Calculated properties

At the PBE level, LiFeSiO4 (Pc) shows an energy of formation of -2.1 eV per atom.
According to HSEsol, CsAlTeS (P-1) has a net moment of 0.0 μB per atom.
Experimentally, ZnTe (zincblende, F-43m) at ambient pressure has a linear thermal expansion coefficient of 8 10⁻⁶/K and a Grüneisen parameter of 0.07 (low-temperature limit, from thermal expansion). According to PBEsol, zinc-blende ZnTe (pressurized to 3 GPa) (remark: doubtful) has a mean linear thermal expansion coefficient at 300 K of 5.112 10⁻⁶/K and a mean Grüneisen parameter at 300 K of 0.656.
At the r2SCAN, of the electrons alone, at long wavelengths level, BiLaTe₃ (C2/m) shows a birefringence of 0.720 and a refractive index of 3.419.
At the PET-OMAD-S (machine-learned potential) level, alpha-ThSi2-type CaSi₂ shows a lowest optical phonon at the zone centre (negative if imaginary) of 103.8 cm⁻¹.
According to an independent-particle absorption spectrum (r2SCAN, shifted to HSE06's gap), TiMgSr₃N₄ (Pnna) has a birefringence at 589 nm of 0.090, a refractive index at 589 nm of 2.42 and a calculated height of the onset of absorption above the band gap of 0.12 eV.
When GaP (F-43m) is measured, the volume is 20.24 Å³/atom (diffraction). According to PBEsol, zinc-blende GaP (F-43m) has a volume of 20 Å³ per atom.
At the PET-OMAD-S (machine-learned potential) level, NaN3 (R-3m) (-0.8% biaxial strain in the (0001) plane) shows an energy relative to the unstrained cell of 0.173 meV/atom and a mean in-plane stress, positive in tension of -0.228 GPa.
At the PBE+D3(BJ) level, a 2D slab of SnSe₂ (double layer, interlayer rotation 180°, Se–Se eclipsed across the interface) shows a binding energy of the two layers of 0.198 J/m².
At the r2SCAN+rVV10 level, Rb₃Sb₂Br₉ (P-3m1) shows a density of 4.07 g/cm³, an energy above competing phases of 14 meV/atom and a cohesive energy of 2.80 eV/atom.
At the HSE06 level, AlAc₂YO₆ (R-3) shows a calculated band gap of 6.3 eV.
According to r2SCAN, Cu₂BiNaF₈ (I422) has a strongest hopping in the frontier d bands of 0.032 eV, a spread of the frontier d orbitals' levels of 0.00 eV, a width of the frontier d band of 0.42 eV and a dimensions in which the strong hoppings join the ions of 3.
At the rev-vdW-DF2 level, a 2D slab of tetragonal PbO (2-layer) shows a cleavage energy of 0.3 J/m².
At the r2SCAN+U level, RuNi₃Li₂O₈ (R-3) shows an energy of formation of -1.3 eV per atom.
At the r2SCAN+D4 level, Ag₂S₃ (Cmcm) shows an energy of formation of 0.0 eV per atom.
In the lab, PbS0.5Se0.5 (alloy, Fm-3m) shows a band gap of 0.33 eV (300 K). According to r2SCAN, Pb₂SSe (R-3m) has a calculated smallest direct gap of 0.687 eV.
Experimentally, unstrained SiC (3C, F-43m) has a band gap of 2.36 eV (approximate). According to GW (G0W0@PBE), 3C-SiC (-3.6% isotropic strain within the (001) plane) has a calculated band gap of 1.9 eV.
At the HSE06 level, LaKSiS₄ (P2₁/m) shows a calculated least direct gap of 3.68 eV.
According to r2SCAN, Ti₂GeN₄ (Fd-3m) has an energy of formation of -1.1 eV per atom.
At the r2SCAN level, ZnSe₂C₂N₂ (P2₁2₁2₁) shows a static permittivity of 4.
At the r2SCAN+rVV10 level, PClO₃ (P2₁) shows a density of 2.47 g/cm³, an energy above competing phases of 128 meV/atom and a cohesive energy of 4.09 eV/atom.
According to perturbation theory for the dielectric response (r2SCAN), YCsTe₂ (R-3m) has an electronic permittivity behind the polarons of 5.81.
According to LDA, HfSiTe (P4/nmm) has a density of states within about 0.2 eV of the Fermi level of 0.167 states/eV per atom.
According to r2SCAN, Li2LaAl4 (R-3m) has a phonon-limited resistivity at 300 K along the best direction in r2SCAN of 31.35 μΩ cm, a ratio of the highest to the lowest resistivity by direction in r2SCAN of 1.01, a phonon-limited resistivity at 77 K by Ziman's formula in r2SCAN of 5.14 μΩ cm, a rise of the phonon-limited resistivity with temperature at 300 K in r2SCAN of 0.367 % per K, a Drude lifetime of the electrons at 300 K in r2SCAN of 11.1 fs and a plasma energy in r2SCAN of 3.75 eV.
At the PBEsol level, cubic Mg₂Si (-1.5% isotropic strain within the (001) plane) shows a lowest optical phonon at the zone centre (negative if imaginary) of 256.3 cm⁻¹.
Experiment gives ZnGa2S4 (I-4) a density of 3.8 g/cm³ (defect chalcopyrite, structure uncertain). At the r2SCAN+rVV10 level, defect chalcopyrite ZnGa2S4 (I-4) shows a density of 3.84 g/cm³, an energy above competing phases of -32 meV/atom and a cohesive energy of 3.76 eV/atom.
At the MEAM (force field) level, MoSi2-type PdTi₂ (+1.5% isotropic strain within the (001) plane) (remark: doubtful: it relaxed to a cell whose proportions differ from the given one's by over 8%) shows a lowest optical phonon at the zone centre (negative if imaginary) of 186.2 cm⁻¹.
According to TASK, AlYO₃ (R-3c) has a calculated excess of the least direct gap over the band gap in TASK of 0.04 eV.
At the r2SCAN+rVV10, from the Fermi surface level, Cs2Au3Zn3 (P3m1) shows a mean plasma frequency of 4.16 eV.
At the PBE level, RbTlSe2 (I-42d) shows a density of 4.93 g/cm³, an energy above competing phases of 16 meV/atom and a cohesive energy of 2.64 eV/atom.
According to r2SCAN, Ce₂Ba₃O₇ (Cmc2₁) has a hydrostatic piezoelectric coefficient of 1.2 pC/N, a least principal strain coefficient in a field along the polar axis of -4.8 pC/N, a largest piezoelectric shear coefficient of 8.0 pC/N and a largest coupling of a shear thickness vibration of 0.8 %.
According to r2SCAN, BaPdAl2 (Cmcm) has a width of the hyperbolic range of photon energy of 0.00 eV, a chroma C* of 8, a lightness L* of 72, a redness a* of 2, a yellowness b* of 8 and a least plasma energy over polarisations of 2.86 eV.